Simulation summary

Compound & Space group & System & Theory & Remark & Highest Γ-point phonon frequency [cm^-1] & expt. \\
\hline
AgHg$_2$GaS$_4$ & I$\bar{4}$2m & - & DFT-r2SCAN & without LO-TO splitting & 332 & - \\
SrAlF$_6$ & Fm$\bar{3}$m & biaxial ε$_∥$ = +2.4%, (001) plane & DFT-PBEsol & without LO-TO splitting & 590 & - \\
Ce$_2$MnN$_3$ & Immm & - & DFT-r2SCAN & without LO-TO splitting & 679 & - \\
ε-iron monosilicide & - & - & DFT-r2SCAN & without LO-TO splitting & 461 & highest zone-centre phonon 454 cm⁻¹ (cubic B20, single crystal, 4 K, far-infrared reflectivity) \\
InS (indium monosulfide) & I4/mmm & - & DFT-r2SCAN & has imaginary modes; without LO-TO splitting & 300 & InS (Pnnm): highest zone-centre phonon 317.6 cm⁻¹ (single crystal, 300 K, Raman scattering) \\
CaCu2GaF8 & C2/m & - & DFT-r2SCAN & has imaginary modes; without LO-TO splitting & 546 & - \\
Hf$_2$ZrSe$_4$Te$_2$ & P3m1 & under an applied pressure of 3 GPa & rVV10 & without LO-TO splitting & 245 & - \\
SnPb2SiO8 & Immm & - & SevenNet-l3i5 (machine-learned potential) & without LO-TO splitting & 698 & - \\
BaLaCuSe$_3$ & Cmcm & lattice fixed to that of BaYCuSe$_3$ & PET-MAD-S 1.6 (machine-learned potential) & without LO-TO splitting & 221 & - \\
GaAl4Sb5 & I-4m2 & - & DFT-PBEsol & without LO-TO splitting & 335 & - \\
Ba3CaCo2O8 & P-3m1 & - & r2SCAN+U & has imaginary modes; without LO-TO splitting & 777 & - \\
Cu$_2$ZnSiS$_2$Te$_2$ & C2 & - & PET-MAD-S 1.6 (machine-learned potential) & without LO-TO splitting & 442 & - \\
Al$_6$P$_2$AsSb$_3$ & P3m1 & biaxial ε$_∥$ = -3%, (11$\bar{2}$0) plane & DFT-PBEsol & without LO-TO splitting & 438 & - \\
ZnCd$_2$HgSe$_4$ & Pmm2 & - & DFT-r2SCAN & without LO-TO splitting & 204 & - \\
Sc$_4$Ge$_2$O & I4/mmm & - & DFT-r2SCAN & without LO-TO splitting & 580 & - \\
glaserite-type K$_3$LuV$_2$O$_8$ & - & - & DFT-r2SCAN & without LO-TO splitting & 968 & - \\
Y$_2$NiPdO$_6$ & P2$_1$/c & - & r2SCAN+U & without LO-TO splitting & 599 & - \\
Na$_3$Ag$_3$W$_2$O$_6$F$_6$ & R$\bar{3}$ & - & DFT-r2SCAN & without LO-TO splitting & 900 & - \\
AgCu & Pmma & - & DFT-PBEsol & without LO-TO splitting & 209 & - \\
Hf$_8$Rh$_2$AgAu & I4/mmm & ε$_{biax}$ = -3% in the (110) plane, all other strains zero & DFT-r2SCAN & without LO-TO splitting & 191 & - \\
BAl2PAs2 & Immm & - & PET-OMat-S (machine-learned potential) & without LO-TO splitting & 337 & - \\
BaTiTa$_2$O$_8$ & P$\bar{3}$m1 & - & PET-OMAD-S (machine-learned potential) & without LO-TO splitting & 962 & - \\
Mg$_2$SiSe$_4$ & Fd$\bar{3}$m & - & DFT-r2SCAN & without LO-TO splitting & 397 & - \\
NbRu4Mo & C2/m & - & DFT-PBEsol & without LO-TO splitting & 237 & - \\